Calculated properties

Q: What does DFT (r2SCAN) give for cubic YTiF6 (001) (space group Fm-3m) (8.2 Å slab)?
A: The theoretical E_g is 1.2 eV.

Task: estimate the r²SCAN+rVV10 result for 6R-TaS2 (space group R3m).
Answer: theoretical E_g 0.0 eV

Q: What does HSE06, corrected for spin-orbit coupling give for tetragonal AgGaTe2 (space group I-42d)?
A: The theoretical E_g is 1.0 eV.
In the lab, it shows a band gap of 1.32 eV.

Task: estimate the MS-PBEl result for rhombohedral CsNa2As (space group R-3m).
Answer: theoretical E_g 0.4 eV

Q: What does rev-vdW-DF2 give for rock-salt GeSe?
A: The theoretical E_g is 0.0 eV.
Experimentally, GeSe (orthorhombic, Pnma) has a band gap of 1.1 eV (indirect).

Task: estimate the hybrid DFT (HSE06) result for CuH (space group P63mc).
Answer: theoretical E_g 1.6 eV

Task: estimate the hybrid DFT (HSE06) result for a random solid solution of ZnSi(As0.75P0.25)2 (space group I-42d).
Answer: theoretical E_g 1.8 eV

Task: estimate the DFT (r2SCAN) result for trigonal LiPdGa (space group P-3m1).
Answer: theoretical E_g 0.0 eV

Q: What does GW (G0W0 from r²SCAN) give for TiOCl (space group Pmmn)?
A: The theoretical E_g is 1.8 eV.
When it is measured, the band gap is 1.8 eV (bulk).

Task: estimate the DFT (r2SCAN) result for Ni5Ga4Al (space group P4/mmm).
Answer: theoretical E_g 0.0 eV

Q: What does WC give for tetragonal HfZrAg2Cu2Al2 (space group P-4m2) (in the HfZrPd2Cu2Al2 lattice)?
A: The theoretical E_g is 0.0 eV.

Q: What does DFT (r2SCAN) give for monoclinic Ni2Bi3Te (space group C2/m)?
A: The theoretical E_g is 0.0 eV.

Q: What does hybrid DFT (HSE06) give for monoclinic ZrTi2PtSi4 (space group Pm) (under biaxial strain of +1.6% in the (001) plane)?
A: The theoretical E_g is 0.0 eV.

Q: What does hybrid DFT (HSE06) give for tetragonal Na3CuO3 (space group P4_2/mnm)?
A: The theoretical E_g is 2.8 eV.

Q: What does hybrid DFT (HSE06) give for orthorhombic Sn2Se3 (space group Pnma)?
A: The theoretical E_g is 0.7 eV.

Q: What does DFT (r2SCAN) give for B2 ZrRh?
A: The theoretical E_g is 0.0 eV.
Experiment gives ZrRh (phase not stated) a band gap of 0 eV (a metal, no gap).

Task: estimate the hybrid DFT (HSE06) result for zinc-blende SiGe.
Answer: theoretical E_g 1.1 eV
As measured, Si0.5Ge0.5 (alloy, amorphous) has an optical gap of 1.45 eV (film, hydrogenated a-Si,Ge:H, about 50 at.% Ge, glow discharge, Tauc plot).

Q: What does hybrid DFT (HSE06) give for rhombohedral Bi2TeS2 (space group R3m)?
A: The theoretical E_g is 1.1 eV.

Q: What does evGW@r²SCAN give for triclinic C6H8B2O4 (space group P-1)?
A: The theoretical E_g is 6.5 eV.

Q: What does r²SCAN+U give for rhombohedral CoCr2TiO6 (space group R3)?
A: The theoretical E_g is 2.5 eV.

Q: What does hybrid DFT (HSE06) give for a random solid solution of Gd3Nb0.7Sb0.3O7 (space group Cmcm) (remark: The cell didn't keep the structure that is given, since the atoms of one kind of site moved 0.22 Å together, so its values are those of a distorted form)?
A: The theoretical E_g is 4.5 eV.

Q: What does DFT (r2SCAN) give for triclinic Na2BeSnF6 (space group P1)?
A: The theoretical E_g is 4.9 eV.

Q: What does DFT (r2SCAN) give for trigonal Sc3NiAu2 (10-10) (space group P-3m1) (12.1 Å slab)?
A: The theoretical E_g is 0.0 eV.

Q: What does DFT (r2SCAN) give for tetragonal ZrPd6Sb (space group P4/mmm)?
A: The theoretical E_g is 0.0 eV.

Task: estimate the hybrid DFT (HSE06) result for Ba6ZrO8 (space group Fm-3m).
Answer: theoretical E_g 4.0 eV

Q: What does hybrid DFT (HSE06) give for monoclinic C7H15N3O5 (space group P2_1)?
A: The theoretical E_g is 6.6 eV.

Q: What does HSE06@PBE give for tetragonal Sn5Ge3O8 (space group P4mm)?
A: The theoretical E_g is 0.7 eV.

Q: What does DFT (r2SCAN) give for trigonal Al2C (space group P-3m1)?
A: The theoretical E_g is 0.0 eV.

Task: estimate the hybrid DFT (HSE06) result for alpha-NbO2 (space group I4_1/a).
Answer: theoretical E_g 1.5 eV
Experiment gives it a band gap of 0.88 eV.

Task: estimate the hybrid DFT (HSE06) result for KAgBeCl4 (space group P21/m).
Answer: theoretical E_g 5.1 eV

Q: What does hybrid DFT (HSE06) give for monoclinic Ga2AsSb (space group Cm) (uniaxial strain ε = +3% along [100])?
A: The theoretical E_g is 0.5 eV.
Experimentally, unstrained GaAs0.5Sb0.5 (alloy, F-43m) has a band gap of 0.81 eV.

Task: estimate the hybrid DFT (HSE06) result for tetragonal MgMn3GeSe2 (space group P4/nmm).
Answer: theoretical E_g 1.1 eV